Lattice thermal conductivity at 300 K, by material and method

### MgAl2O4 spinel (Fd-3m)
| source | value | notes |
|---|---|---|
| expt. | 15 W/(m K) | thermal conductivity, ceramic |
| PET-OMat-S (machine-learned potential) | 29.09 W/(m K) | calculated |
| Boltzmann equation in PBEsol | 33.25 W/(m K) | calculated |
| GGA-PBEsol | 34.15 W/(m K) | calculated |
| Boltzmann equation in r²SCAN+U | 35.91 W/(m K) | calculated |
| PET-OMAD-S (machine-learned potential) | 30.62 W/(m K) | calculated |
| PET-OMAD-S+D3(BJ) (machine-learned potential) | 34.1 W/(m K) | calculated |
| PET-MAD-S 1.6+D3(BJ) (machine-learned potential) | 36.34 W/(m K) | calculated |
| r²SCAN | 37.53 W/(m K) | calculated |

### ZrSi2-type HfSi2
| source | value | notes |
|---|---|---|
| expt. | 18 W/(m K) | thermal conductivity, 298 K |
| r²SCAN | 21 W/(m K) | calculated |

### marcasite-type FeSe2
| source | value | notes |
|---|---|---|
| expt. | 7.96 W/(m K) | thermal conductivity, polycrystal, 99.7% dense, 300 K, less the electrons' part, laser flash |
| GGA-PBEsol | 29.92 W/(m K) | calculated |
| PET-OMAD-S (machine-learned potential) | 26.17 W/(m K) | calculated |
| PET-MAD-S 1.6 (machine-learned potential) | 27.35 W/(m K) | calculated |
| PET-OMat-S+D3(BJ) (machine-learned potential) | 33.18 W/(m K) | calculated |
| Boltzmann equation in r²SCAN | 27.54 W/(m K) | calculated |
| PET-OMat-S (machine-learned potential) | 26.63 W/(m K) | calculated |
| r²SCAN | 27.35 W/(m K) | calculated |

### LiAlO2 (P41212)
| source | value | notes |
|---|---|---|
| expt. | 13.5 W/(m K) | thermal conductivity, 300 K, experimental value quoted from Ortiz et al. |
| Boltzmann equation in r²SCAN | 18.66 W/(m K) | calculated |
| r²SCAN | 18.98 W/(m K) | calculated |
| GGA-PBEsol | 16.68 W/(m K) | calculated |
| PET-MAD-S 1.6 (machine-learned potential) | 17.99 W/(m K) | calculated |

### 211 MAX phase V2AlC
| source | value | notes |
|---|---|---|
| expt. | 48 W/(m K) | thermal conductivity, 298 K |
| expt. | 19 W/(m K) | thermal conductivity, 298 K, lattice part |
| r²SCAN | 84 W/(m K) | calculated |

### Ba3GeO (Pnma)
| source | value | notes |
|---|---|---|
| expt. | 0.77 W/(m K) | thermal conductivity, polycrystal, 80.4% dense, 300 K, less the electrons' part, laser flash |
| Boltzmann equation in PET-MAD, on a structure that the potential relaxed and DFT didn't, by the Boltzmann equation in a learned potential | 1.14 W/(m K) | calculated |

### fcc Cu
| source | value | notes |
|---|---|---|
| expt. | 390 W/(m K) | thermal conductivity, fcc, 293 to 373 K |
| r²SCAN | 17 W/(m K) | calculated |

### CdF2 (Fm-3m)
| source | value | notes |
|---|---|---|
| expt. | 4.4 W/(m K) | thermal conductivity, 300 K, steady-state longitudinal heat flow |
| expt. | 4.3 W/(m K) | thermal conductivity, 300 K |
| Boltzmann equation in PET-MAD, on a structure that the potential relaxed and DFT didn't, by the Boltzmann equation in a learned potential | 4.68 W/(m K) | calculated |

### KYW2O8 (C2/c)
| source | value | notes |
|---|---|---|
| expt. | 3.3 W/(m K) | thermal conductivity, 295 K |
| r²SCAN | 2.6 W/(m K) | calculated |

### LaPO4 (P21/c)
| source | value | notes |
|---|---|---|
| expt. | 3.61 W/(m K) | thermal conductivity, polycrystal, 298 K, from thermal diffusivity |
| Boltzmann equation in r²SCAN | 3.42 W/(m K) | calculated |
| r²SCAN | 3.5 W/(m K) | calculated |
| Boltzmann equation in the hybrid HSE06, by the Boltzmann equation in HSE06 | 2.94 W/(m K) | calculated |

### 2H-WS2
| source | value | notes |
|---|---|---|
| expt. | 53 W/(m K) | thermal conductivity, bilayer |
| PET-OMat-S+D3(BJ) (machine-learned potential) | 127.4 W/(m K) | calculated |
| r²SCAN+rVV10 | 133.8 W/(m K) | calculated |
| rev-vdW-DF2 | 121 W/(m K) | calculated |
| rVV10 | 104.5 W/(m K) | calculated |
| Boltzmann equation in r²SCAN+rVV10 | 134.8 W/(m K) | calculated |
| r²SCAN+D3(BJ) | 134.1 W/(m K) | calculated |
| PET-OMAD-S+D3(BJ) (machine-learned potential) | 128.3 W/(m K) | calculated |
| Boltzmann equation in r²SCAN+D4 | 134.9 W/(m K) | calculated |

### AlB2-type NbB2 (P6/mmm)
| source | value | notes |
|---|---|---|
| expt. | 16.7 W/(m K) | thermal conductivity, 296 K |
| r²SCAN | 83 W/(m K) | calculated |

### alpha-KGdW2O8
| source | value | notes |
|---|---|---|
| expt. | 3.3 W/(m K) | thermal conductivity, 298 K, undoped |
| expt. | 3.8 W/(m K) | thermal conductivity, undoped |
| r²SCAN | 1.8 W/(m K) | calculated |

### cuprite Cu2O
| source | value | notes |
|---|---|---|
| expt. | 5.58 W/(m K) | thermal conductivity, cuprite, 299 K |
| expt. | 5.6 W/(m K) | thermal conductivity, single crystal, 300 K |
| expt. | 5 W/(m K) | thermal conductivity, 300 K |
| expt. | 0.0544 W/(cm K), or 5.44 W/(m K) | thermal conductivity, 296.6 K, 99.9% pure, crystals with polycrystalline interface |
| Boltzmann equation in r²SCAN | 3.86 W/(m K) | calculated |
| Boltzmann equation in the hybrid HSE06, by the Boltzmann equation in HSE06 | 8.02 W/(m K) | calculated |
| r²SCAN | 3.8 W/(m K) | calculated |
| Boltzmann equation in PET-MAD, on a structure that the potential relaxed and DFT didn't, by the Boltzmann equation in a learned potential | 4.26 W/(m K) | calculated |
| PET-MAD-S 1.6 (machine-learned potential) | 4.4 W/(m K) | calculated |
| Boltzmann equation in r²SCAN+rVV10 | 3.48 W/(m K) | calculated |

### monoclinic Cu2GeS3
| source | value | notes |
|---|---|---|
| expt. | 1.2 W/(m K) | thermal conductivity, polycrystal, 298 K |
| r²SCAN | 6 W/(m K) | calculated |
| Boltzmann equation in the hybrid HSE06, by the Boltzmann equation in HSE06 | 3.88 W/(m K) | calculated |
| Boltzmann equation in r²SCAN | 6.01 W/(m K) | calculated |